{"compound": "TlInGa2I8", "space_group": "I-4m2", "method": "r2SCAN+rVV10", "volume [A^3/atom]": 44.3}
{"compound": "Y4AuTe2S", "space_group": "P2/m, monoclinic", "method": "r2SCAN+rVV10", "volume [A^3/atom]": 26.3}
{"compound": "orthorhombic RuB2", "system": "under biaxial strain of -1% in the (100) plane", "method": "r2SCAN", "volume [A^3/atom]": 8.9, "lab value": "unstrained RuB2 (Pmmn): volume 8.97 Å³/atom (diffraction)"}
{"compound": "ordered Mg0.5Cd0.5Se0.75S0.25", "space_group": "P1, triclinic", "method": "PBEsol", "volume [A^3/atom]": 25.5}
{"compound": "LaRhSi", "space_group": "P4/nmm, tetragonal", "method": "r2SCAN", "volume [A^3/atom]": 22.1}
{"compound": "ScRhIrGa", "space_group": "Pmmm, orthorhombic", "method": "r2SCAN", "volume [A^3/atom]": 14.9}
{"compound": "TaW2MoCo2", "space_group": "Fmm2, orthorhombic", "method": "GAM", "volume [A^3/atom]": 14.4}
{"compound": "Hf6In2N", "space_group": "Fm-3m, cubic", "method": "r2SCAN", "volume [A^3/atom]": 19.5}